{"compound": "Cd3 Hg3 S5 Te1", "space_group": "P3m1, trigonal", "method": "HISS", "theoretical largest energy gap near the Fermi level [eV]": 0.377, "theoretical HOMO-LUMO gap [eV]": 0.377}
{"compound": "Al1 N8 Sc5 Y2", "space_group": "C2/m, monoclinic", "system": "P-for-N substitution (P_N) (next to 4 Sc and 2 Y), 1 out of 16", "method": "HSE06", "theoretical largest energy gap near the Fermi level [eV]": 0.888, "theoretical HOMO-LUMO gap [eV]": 0.888}
{"compound": "Cd7 Mg1 Se3 Te5", "space_group": "Cm, monoclinic", "system": "Sb-for-Se substitution (Sb_Se) (site 1 of 2), 1 out of 6", "method": "HSE06", "theoretical largest energy gap near the Fermi level [eV]": 1.093, "theoretical HOMO-LUMO gap [eV]": 0.000}
{"compound": "CuHgSeBr", "space_group": "Pmma", "system": "Sb substituting for Hg (site 2 of 2), 1 in 8", "method": "DD-RSH-CAM", "theoretical largest energy gap near the Fermi level [eV]": 1.661, "theoretical HOMO-LUMO gap [eV]": 0.000}
{"compound": "kusachiite (Bi2CuO4)", "system": "Mo-for-Bi substitution (Mo_Bi), 1 out of 8", "method": "HSE06", "remark": "not the ground state; doubtful", "theoretical largest energy gap near the Fermi level [eV]": 0.866, "theoretical HOMO-LUMO gap [eV]": 0.125, "total spin moment ms of the cell [Bohr magnetons]": 1, "largest on-site spin moment [Bohr magnetons]": 0.594, "measured": "undoped Bi2CuO4 (P4/ncc): band gap = 1.75 eV"}
{"compound": "Mg2 S7 Zn5", "space_group": "R3m, rhombohedral", "system": "Cd-for-Mg substitution (Cd_Mg) (site 2 of 2), 1 out of 6", "method": "M06-2X", "theoretical largest energy gap near the Fermi level [eV]": 6.052, "theoretical HOMO-LUMO gap [eV]": 6.052}
{"compound": "Ni1 Pt2 Si3 Ti3", "space_group": "P3m1, trigonal", "system": "neutral Ni vacancy (V_Ni), periodic cell with 36 atoms", "method": "TASK", "theoretical largest energy gap near the Fermi level [eV]": 0.722, "theoretical HOMO-LUMO gap [eV]": 0.722}
{"compound": "Cl1 Co1 H1 O1", "space_group": "P63mc, hexagonal", "method": "PBEsol", "remark": "doubtful", "theoretical largest energy gap near the Fermi level [eV]": 0.723}
{"compound": "wolframite-type MgMoO4", "system": "Zn-for-Mo substitution (Zn_Mo), 1 out of 4", "method": "DD-RSH-CAM", "remark": "doubtful", "theoretical largest energy gap near the Fermi level [eV]": 3.089, "measured": "undoped MgMoO4 (C2/m): band gap = 4.97 eV (single crystal, optical absorption edge)"}
{"compound": "O2 Po1", "space_group": "Fm-3m, cubic", "method": "PBEsol+D3(BJ)", "theoretical largest energy gap near the Fermi level [eV]": 1.521, "theoretical HOMO-LUMO gap [eV]": 1.521}
{"compound": "S2 Te1 Zn3", "space_group": "Imm2, orthorhombic", "method": "HSEsol", "theoretical largest energy gap near the Fermi level [eV]": 1.970, "theoretical HOMO-LUMO gap [eV]": 1.970}
{"compound": "chalcopyrite AgAlTe2", "system": "C-for-Al substitution (C_Al), 1 out of 8", "method": "HSE06", "theoretical largest energy gap near the Fermi level [eV]": 0.965, "theoretical HOMO-LUMO gap [eV]": 0.000, "measured": "undoped AgAlTe2 (I-42d): band gap = 2.27 eV"}
{"compound": "Ag2SnSe3", "space_group": "Cm", "system": "V substituting for Sn, 1 in 6", "method": "HSE06", "theoretical largest energy gap near the Fermi level [eV]": 1.054, "theoretical HOMO-LUMO gap [eV]": 1.054, "total spin moment ms of the cell [Bohr magnetons]": 1, "largest on-site spin moment [Bohr magnetons]": 1.237, "measured": "undoped Ag2SnSe3 (phase not stated): band gap = 0.81 eV (293 K, photoelectric measurements)"}
{"compound": "Bi1 Cs1 Na1 Tl1", "space_group": "R3m, rhombohedral", "method": "DD-r²SCANH", "theoretical largest energy gap near the Fermi level [eV]": 1.063, "theoretical HOMO-LUMO gap [eV]": 1.063}
{"compound": "Al3 Ga1 In2 Sb6", "space_group": "P2, monoclinic", "method": "r²SCAN+D3(BJ)", "theoretical largest energy gap near the Fermi level [eV]": 0.924, "theoretical HOMO-LUMO gap [eV]": 0.924}
{"compound": "r-BN", "method": "HSE06", "theoretical largest energy gap near the Fermi level [eV]": 5.419, "theoretical HOMO-LUMO gap [eV]": 5.419, "measured": "optical gap = 5.95 eV (3-layer polytype, 8 K, micro-photoluminescence)"}
{"compound": "Ga7 N2 P5", "space_group": "I-4m2, tetragonal", "method": "r²SCAN+rVV10", "theoretical largest energy gap near the Fermi level [eV]": 0.753, "theoretical HOMO-LUMO gap [eV]": 0.753}
{"compound": "Cr1 Mg3 N4", "space_group": "Pmn21, orthorhombic", "method": "mBJ", "theoretical largest energy gap near the Fermi level [eV]": 2.346, "theoretical HOMO-LUMO gap [eV]": 2.346}
{"compound": "chalcopyrite CdSnP2", "space_group": "I-42d", "system": "Au substituting for Sn, 1 in 8", "method": "r2SCAN", "theoretical largest energy gap near the Fermi level [eV]": 0.459, "theoretical HOMO-LUMO gap [eV]": 0.000, "measured": "undoped CdSnP2 (chalcopyrite, I-42d): band gap = 1.17 eV"}
{"compound": "SrO4Cl2", "system": "neutral O vacancy in a sheet, 28-atom cell", "method": "HSE06", "theoretical largest energy gap near the Fermi level [eV]": 4.576, "theoretical HOMO-LUMO gap [eV]": 4.576}
{"compound": "Al4 C1 O4", "space_group": "Cmc21, orthorhombic", "method": "GW (G0W0 from r²SCAN)", "theoretical largest energy gap near the Fermi level [eV]": 5.941, "theoretical HOMO-LUMO gap [eV]": 5.941}
{"compound": "beta-Al2TiO5", "system": "Hf-for-Ti substitution (Hf_Ti), 1 out of 6", "method": "PBEsol", "theoretical largest energy gap near the Fermi level [eV]": 3.078, "theoretical HOMO-LUMO gap [eV]": 3.078}
{"compound": "Br5 Cs2 Nb1 S1", "space_group": "I4mm, tetragonal", "method": "r2SCAN", "theoretical largest energy gap near the Fermi level [eV]": 1.617, "theoretical HOMO-LUMO gap [eV]": 1.617}
{"compound": "Cs2 H6 Si1", "space_group": "Fm-3m, cubic", "system": "Ga-for-Si substitution (Ga_Si), 1 out of 8", "method": "WC", "theoretical largest energy gap near the Fermi level [eV]": 1.807, "theoretical HOMO-LUMO gap [eV]": 0.000}
{"compound": "SnGe2Si3N8", "space_group": "Imm2", "system": "P substituting for N (next to 2 Ge and 2 Si), 1 in 16", "method": "GW (G0W0 from HSE06)", "theoretical largest energy gap near the Fermi level [eV]": 2.053, "theoretical HOMO-LUMO gap [eV]": 2.053}
{"compound": "Na2LaTlI6", "space_group": "R3", "system": "neutral I vacancy (site 2 of 2), 30-atom cell", "method": "HSE06", "theoretical largest energy gap near the Fermi level [eV]": 2.493, "theoretical HOMO-LUMO gap [eV]": 1.128, "total spin moment ms of the cell [Bohr magnetons]": 1, "largest on-site spin moment [Bohr magnetons]": 0.255}
{"compound": "Ag1 Sc1 Te2", "space_group": "P-421m, tetragonal", "method": "PBEsol", "theoretical largest energy gap near the Fermi level [eV]": 0.435, "theoretical HOMO-LUMO gap [eV]": 0.435}
{"compound": "Au2 Cs2 S4 Sn1", "space_group": "C2/c, monoclinic", "system": "Ga-for-Sn substitution (Ga_Sn), 1 out of 4", "method": "LDA", "remark": "doubtful: the result may owe much to the strain of another method's geometry", "theoretical largest energy gap near the Fermi level [eV]": 1.398, "theoretical HOMO-LUMO gap [eV]": 0.254}
{"compound": "Mo1 O10 Ti1 V2", "space_group": "P4, tetragonal", "system": "neutral interstitial F (F_i), periodic cell with 28 atoms", "method": "LC-ωPBE", "remark": "doubtful", "theoretical largest energy gap near the Fermi level [eV]": 6.428}
{"compound": "BaP2O4H4", "space_group": "Ccce", "method": "HSE06+D3(BJ)", "theoretical largest energy gap near the Fermi level [eV]": 6.452, "theoretical HOMO-LUMO gap [eV]": 6.452}
{"compound": "MgSb4Te7", "space_group": "P-3m1", "method": "r²SCANh", "theoretical largest energy gap near the Fermi level [eV]": 0.734, "theoretical HOMO-LUMO gap [eV]": 0.734}
{"compound": "ordered Sn0.5Ge0.5O2", "space_group": "Pmmm, orthorhombic", "system": "Bi-for-Ge substitution (Bi_Ge) (site 1 of 2), 1 out of 8", "method": "HSE06", "theoretical largest energy gap near the Fermi level [eV]": 1.626, "theoretical HOMO-LUMO gap [eV]": 0.000}